Computed values

- L21 FeCo$_2$Si: optB86b-vdW spin moment at the Co site 1.34 Bohr magnetons, spin moment at the Fe site 2.75 Bohr magnetons [lab value: ordered moment 1.2 μB (L2_1 full Heusler, for Co, 300 K, XMCD at L2), ordered moment 2.6 μB (L2_1 full Heusler, for Fe, 300 K, XMCD at L2)]
- tetragonal dysprosium nickel borocarbide in I4/mmm: DFT (r2SCAN) unscreened plasma energy ħω_pl 4.8 eV, rms Fermi velocity 0.40 ×10⁶ m/s, spin-summed Fermi-level DOS 0.60 per eV per atom, electron–phonon mass-enhancement parameter λ 0.71, electron–phonon transport coupling constant λ$_{tr}$ 0.81, phonon energy at which the cumulative transport electron-phonon coupling reaches half its total 20 meV
- Ni2ZrSb in P63/mmc: DFT (r2SCAN) electron-phonon resistivity at 300 K 56.0 uOhm cm
- La$_4$GeCBi in Cmcm, no. 63: DFT (r2SCAN) net spin magnetic moment including spin–orbit interaction 0.36 μB per formula unit
- β-SrCN$_2$, substitutional sulfur on the nitrogen site: hybrid DFT (HSE06) E(+/-) - E$_{VBM}$ 2.74 eV, E$_{CBM}$ - E(+/-) 1.65 eV
- Nb$_3$Se$_4$(0001) slab in P6$_3$/m, no. 176, d$_{slab}$ = 6.9 Å: vdW-DF-C09 work function 4.41 eV
- LaCaN$_4$ in C2, no. 5: DFT (r2SCAN) Ca 3d partial density of states at the Fermi level per eV per Ca atom 0.14, La 5d partial density of states at the Fermi level per eV per La atom 0.21, La 4f partial density of states at the Fermi level per eV per La atom 0.22, N 2p partial density of states at the Fermi level per eV per N atom 0.53
- GaInLi$_2$Se$_4$ in I-4, no. 82: optB88-vdW cell volume per atom 25.4 Å³ per atom
- La2YIn3S6 in C2/m, +2.25% biaxial strain in the (010) plane, other dimensions held: hybrid DFT (HSE06) (remark: doubtful) electron effective mass m* 1.47 m_e
- YMg2Pt9 in P4/mmm: DFT (r2SCAN) wavelength of the reflectance dip 620 nm, dip reflectivity R$_{dip}$ 54 %
- Ca$_2$TeBr$_2$ in P-3m1, no. 164: r2SCAN+rVV10 shifted to the HSE06 gap real part of the refractive index at 589 nm with the electric field perpendicular to c 2.14, RI at 589 nm (along c) 2.09
- TiAg$_2$SrF$_8$ in P2/m, no. 10: DFT (r2SCAN) r.m.s. amplitude of vibration of titanium parallel to the a axis at 298 K 0.111 Å, square root of the b-axis mean-square displacement of Ti at 298 K 0.091 Å, u$_{rms}$ of Ti along c at 298 K 0.121 Å, r.m.s. amplitude of vibration of fluorine parallel to the a axis at 298 K 0.159 Å, square root of the b-axis mean-square displacement of F at 298 K 0.139 Å, u$_{rms}$ of F along c at 298 K 0.152 Å
- YLaSeTe in R3m, no. 160: DFT (r2SCAN) cell volume per atom 28.9 Å³ per atom
- LuNaCl$_4$ in Pbcn, no. 60: r2SCAN+rVV10 r.m.s. amplitude of vibration of sodium parallel to the a axis at 298 K 0.173 Å, square root of the b-axis mean-square displacement of Na at 298 K 0.152 Å, u$_{rms}$ of Na along c at 298 K 0.168 Å, r.m.s. amplitude of vibration of lutetium parallel to the a axis at 298 K 0.142 Å, square root of the b-axis mean-square displacement of Lu at 298 K 0.128 Å, u$_{rms}$ of Lu along c at 298 K 0.117 Å
- In$_4$CdAs$_4$S in R3m, no. 160, substitutional tin on the indium site, Wyckoff position 3a (0, 0, 0.6): DD-RSH-CAM E(+/0) - E$_{VBM}$ 0.56 eV, E$_{CBM}$ - E(+/0) 0.00 eV
- Ga$_3$Pb$_3$Ge$_2$SbO$_{14}$ in P321, no. 150, holes: r2SCAN with spin–orbit coupling Seebeck coefficient (1e+18 cm⁻³ doping, 300 K) 615 μV/K, Seebeck coefficient (1e+19 cm⁻³ doping, 300 K) 417 μV/K, Seebeck coefficient (1e+20 cm⁻³ doping, 300 K) 225 μV/K, Seebeck coefficient (1e+21 cm⁻³ doping, 300 K) 65 μV/K